First-principles data

## ScTiFeSi2 [C2/m]
DFT-r2SCAN results
logarithmic volume derivative of the magnetic moment: 5.24
bulk modulus B: 123 GPa

## monoclinic NbS$_2$Cl$_2$ [C2/m]
revPBE+D3 results
lattice parameter a: 6.166 angstrom
unit-cell parameter b: 11.055 angstrom
c: 6.454 angstrom
β: 111.07 °
experimental value: a = 6.278, b = 11.091, c = 6.693 Å (crystal structure determination, on the paper's own axes)

## Si2OS3 [P-4n2]
r2SCAN+rVV10 results
modulus of elasticity in shear: 23 GPa
Young's modulus E: 52 GPa

## cubic cadmium(II) oxide [Fm$\bar{3}$m]
revPBE results
mean atomic volume: 13.9 Å³/atom
experimental value: volume = 12.94 Å³/atom (diffraction)

## Re3Fe7Ni2Pd2 [P4mm], on the lattice of Mn3Fe7Ni2Pd2
DFT-HSE06 results
magnetic moment: 1.59 μ_B/atom

## triclinic C$_{17}$H$_{19}$ClO [P$\bar{1}$]
r2SCAN+rVV10 results
E$_{hull}$: 140 meV per atom
E$_{coh}$ per atom: 4.85 eV atom⁻¹
mass density: 1.33 g/cm^3

## monoclinic Ba$_2$MgIn$_3$ [Cm]
DFT-PBEsol results
heat of formation: -0.45 eV atom⁻¹

## K3CePu3Se8 [R-3m]
r2SCAN+rVV10 results
magnetic moment at the Ce site: 0.68 Bohr magnetons
magnetic moment at the Pu site: 4.70 Bohr magnetons

## tetragonal YScO$_2$S [P4mm], 600 K
DFT-r2SCAN results
cubic anharmonic force as a percentage of the harmonic force at classical thermal displacements: 20
four-phonon percentage of the total scattering rate of heat-carrying phonons: 13
percent of lattice heat conduction due to interband phonon tunneling: 4

## cristobalite-type BPO4 [I-4]
DFT-r2SCAN results
mass density: 2.78 g/cm^3
energy above the convex hull of competing phases: -186 meV per atom
experimental value: density = 2.802 g/cm³ (high-cristobalite type, X-ray density)

## 4H-zinc(II) sulfide
GW (G0W0@r2SCAN) results
theoretical band gap: 3.57 eV
experimental value: band gap = 3.85 eV (4H)

## monoclinic Cu$_2$Al$_2$Te$_3$Se [C2]
r2SCAN + spin-orbit coupling results
undoped electrical conductivity over relaxation time along the best-conducting direction at 900 K: 0.0010 ×10¹⁸ per Ω m s
undoped electrical conductivity over relaxation time along the second principal axis at 900 K: 0.0010 ×10¹⁸ per Ω m s
electrical conductivity divided by relaxation time (undoped, third-best conducting axis, 900 K): 0.00090 ×10¹⁸ per Ω m s

## rhombohedral SmLa₃Cs₄Se₈ [R3̄m, no. 166]
r2SCAN+rVV10 results
E$_{hull}$: 3 meV per atom
mass density: 5.11 g/cm^3

## tetragonal RbMnAs [P4/nmm], neutral As monovacancy (VAs), calculated in a cell of 24 atoms
DFT-r2SCAN results
remark: doubtful: this method may have relaxed the cell to another structure than the given one
electronic DOS in a window of about ±0.4 eV centered on the Fermi energy: 0.310 states/eV per atom
spin polarisation of the electronic states near the Fermi level: -7.13 %
net spin magnetisation per cell: 0.756 Bohr magnetons
largest local magnetic moment (spin contribution): 4.046 Bohr magnetons

## α-VO(TeO3) [P21/c]
r2SCAN+U results
T$_C$: 24 K
mean-field transition temperature T$_{MF}$: 61 K
Θ$_{CW}$: 61 K
spin wave (SW) bandwidth W$_{SW}$: 61 meV
magnon stiffness constant D: 45 meV Å²
exchange stiffness constant A$_{ex}$: 0.24 pJ/m

## YCuMnGe2 [I-4m2], +0.75% uniaxial strain along [110]
DFT-PBEsol results
mean atomic volume: 16.7 Å³/atom